Calculated properties

According to DFT (r2SCAN), orthorhombic Sc3As2Se in #71 has a ⟨V_Bader⟩(Sc) of 11.2 Å3, a ⟨V_Bader⟩(As) of 30.1 Å3 and a ⟨V_Bader⟩(Se) of 29.2 Å3. At the DFT (r2SCAN) level, triclinic Zn4Ag7Mg in #2 shows a modulus of rigidity of 27.6 GPa, an E of 75.7 GPa, a lateral contraction ratio ν of 0.37, a density of 8.86 g/cc, a bulk modulus (K) of 96.5 GPa and an A^U of 3.8. At the DFT (r2SCAN) level, trigonal Pd2LaCaP2 in #164 shows an abs(CQ) for La of 11.3 MHz, a maximum lanthanum nuclear quadrupole resonance (NQR) frequency of 2.42 MHz, a Vzz at the P nucleus of -3.75 ×10²¹ V/m² and a η of the EFG at P of 0.00. At the DFT (r2SCAN) level, monoclinic KZnBH4Cl2 in #11 (remark: has imaginary modes) shows an optical dielectric constant of 2.48, an index of refraction (n) of 1.57, a birefringence magnitude of 0.036, a reflectivity below the band gap of 0.050, a clamped-ion polarisability of 12.3 Å³ per formula unit and an ωLO,max of 2559 cm^-1. According to vdW-DF, monoclinic ZrHf3C2 in #12 has a calculated VBM–CBM gap of 0.00 eV. At the DFT (r2SCAN) level, rhombohedral Ca3(BO3)2 (tricalcium diborate) in #167 shows a volume of 11.5 Å3/atom. Experimentally, Ca3(BO3)2 (R-3c) has a volume of 11.59 Å³/atom (diffraction). According to PBE+D3, α-PtTi has a volume of 15.1 Å3/atom. Measurements on PtTi (Pm-3m) find a volume of 16.26 Å³/atom (diffraction). According to r2SCAN+rVV10, tetragonal CsAuF4 (cesium tetrafluoroaurate) in #123 (remark: doubtful: it includes the strain energy of another functional's geometry) has a formation energy from the elements of -1.84 eV/atom. At the HSE06 + spin-orbit coupling level, n-type carriers in monoclinic Sn4Sr4O11 in #6 shows a Seebeck coefficient at 300 K and a carrier concentration of 1e+18 cm⁻³ of -363 uV/K, a Seebeck coefficient at 300 K and a carrier concentration of 1e+19 cm⁻³ of -177 uV/K and a Seebeck coefficient at 300 K and a carrier concentration of 1e+20 cm⁻³ of -52 uV/K. According to r2SCAN+rVV10, amorphous 81.8La2O3·18.2ZrO2 (remark: a learned potential made the glass) has a Cahill minimum lattice thermal conductivity at 300 K of 0.67 W m⁻¹ K⁻¹, a Cahill–Pohl κ_min in the high-temperature limit of 0.72 W m⁻¹ K⁻¹, a longitudinal sound velocity of 4.28 km/s and a shear wave velocity of 2.14 km/s. At the r2SCAN+U level, Na2FeCl4 in Pbam shows a magnetization M of 0.00 μ_B/atom. At the DFT (r2SCAN) level, monoclinic RuAlO3 in #14 shows a highest magnetic moment on any atom of 0.88 μB. At the r2SCAN+rVV10 shifted to the HSE06 gap level, triclinic C12H17ClN4O in #2 shows a RI at 589 nm (11° from the c axis) of 1.59, a refractive index at 589 nm in a direction 35° from the a axis of 1.81 and an index of refraction at 39° to the b-axis for a wavelength of 589 nm of 1.97. According to DFT (r2SCAN), monoclinic GaAuS2 in #9 has an average on-site force constant of Au of 113 N/m, an average on-site force constant of Ga of 165 N/m and an average on-site force constant of S of 161 N/m. According to hybrid DFT (HSE06), CrO(PO4) in P4/n has a calculated direct band gap of 3.40 eV. At the DFT (r2SCAN) level, SrMn3Ge2 in P63/mmc shows an abs(CQ) for Ge of 15.4 MHz and a maximum germanium nuclear quadrupole resonance (NQR) frequency of 2.56 MHz.